In the lab, unstrained Pd (Fm-3m) shows a plasma energy of 6.5 eV (crystalline, Drude range up to 0.16 eV, damping 0.16 eV, optical), a plasma energy of 6.5 eV (crystalline, Drude fit) and a plasma energy of 5.46 eV (Drude fit by eye to infrared optical constants). According to PBEsol, palladium (+2.4% [001] uniaxial strain, lateral dimensions fixed) has a density of states within about 0.2 eV of the Fermi level of 2.178 states/eV per atom, a mean Fermi velocity of 2.920 10⁵ m/s, a Drude plasma energy (mean over directions) of 7.286 eV, a Drude plasma energy (in the basal plane) of 7.276 eV, a Drude plasma energy (along c) of 7.305 eV and a resistivity times mean free path, ρλ (mean over directions) of 4.142 10⁻¹⁶ Ω m². In experiments on WSe2 (P63/mmc), the density is 9.32 g/cm³ and the cohesive energy is 5.13 eV per atom (heats of formation). At the r²SCAN level, 2H-tungsten(IV) selenide shows a density of 8.69 g/cm³, an energy above competing phases of -613 meV/atom and a cohesive energy of 4.95 eV/atom. According to r2SCAN+D3(BJ), AlGa2In3P6 (C2, #5) has a hole mass (harmonic mean over directions) of 0.235 m_e. As measured, unstrained ZnS (sphalerite, F-43m) has a band gap of 3.7 eV (0 K). According to PBEsol, zinc blende ZnS (ε_[111] = -0.5%, uniaxial) has a calculated band gap of 2.1 eV. According to r²SCAN, Tl2Pd2Sr (I4/mmm, #139) has a density of 9.34 g/cm³, a cohesive energy of 3.24 eV/atom and a states at Fermi level of 0.38 per eV per atom. According to r²SCAN, PdBr2 (Pnnm) (temperature: 600, doping: 21) has a two-signed Seebeck coefficient at 600 K of 0 μV/K. At the r²SCAN level, GaSr3Sb3 (C2/m, #12) shows a formation energy of -1.0 eV/atom. At the r2SCAN+D3(BJ) level, a 2D slab of Sn2S3Se (Cm, #8) (1-layer) shows a cleavage energy of 0.3 J/m2. At the r2SCAN, of the electrons alone, at long wavelengths level, Hg(IO3)2 (P21/c) shows a birefringence of 0.284 and a refractive index of 2.142. According to r2SCAN+U, Sr2FeO3 (Immm) has a formation energy of -2.6 eV/atom. When FeNi (alloy, Fm-3m) is measured, the ordered moment is 2.6 μB (for Fe, neutron diffuse scattering). At the PBEsol level, L10 FeNi (P4/mmm) shows a density of states within about 0.4 eV of the Fermi level of 0.806 states/eV per atom, a spin polarisation near the Fermi level of -23.83 %, a shear modulus (Hill average) of 103.5 GPa, a Young's modulus (Hill average) of 266.2 GPa, a largest spin moment on one atom of 2.531 μB and a Poisson's ratio (Hill average) of 0.286. At the PBE level, Rh2LiSi2 (P4/mbm, #127) shows a calculated band gap of 0.0 eV. At the rev-vdW-DF2 level, a 2D slab of ferrous selenide (P4/nmm, #129) (2 layers thick) (remark: doubtful) shows a cleavage energy of 0.4 J/m2. According to r2SCAN+rVV10, GaInMgTe4 (R3m, #160) has a calculated band gap of 0.3 eV. At the r2SCAN, of the electrons alone level, HgSCNCl (Pnma, #62) shows a birefringence of 0.426 and a refractive index of 1.978. According to r²SCAN, CoFe2P (I-4, #82) has a volume of 11 Å³/atom. At the HSE06 level, YCs3Br6 (P42/m, #84) shows a calculated least direct gap of 5.44 eV. According to HSE06, MgSiTe3 (Pcca, #54) has a calculated band gap of 2.2 eV. In experiments on NbB (Cmcm), the volume is 11.39 Å³/atom (diffraction). According to PET-MAD-S 1.6 (machine-learned potential), CrB-type niobium monoboride has a volume of 11 Å³/atom. At the r2SCAN+D4 level, GST225 (P3m1, #156) shows an electron effective mass of 0.29 m_e. Experiment gives Ag(BF4)F (P4/n) a volume of 12.86 Å³/atom (diffraction). According to r²SCAN, Ag(BF4)F (I-4) has a volume of 12 Å³/atom. Experimentally, Ag (Fm-3m) has a density of 10.49 g/cm³ (at STP) and a cohesive energy of 2.95 eV per atom (0 K). At the r²SCAN level, metallic silver shows a density of 10.35 g/cm³, an energy above competing phases of -1 meV/atom, a cohesive energy of 2.87 eV/atom and a states at Fermi level of 0.26 per eV per atom. At the HSE06 level, KAgC2 (P4/mmm) shows a calculated least direct gap of 3.58 eV. According to PBE, GeNbS2 (P63/mmc) has a formation energy of -0.8 eV/atom.